Calculated properties

Crystal & Symmetry & measured & Functional & Bulk modulus [GPa] \\
\hline
chalcopyrite ZnGeP2 & I-42d & bulk modulus 79 GPa (energy-dispersive x-ray diffraction in a diamond anvil cell) & LDA & 89 \\
InPdCoZr & F-43m & - & r²SCAN & 144 \\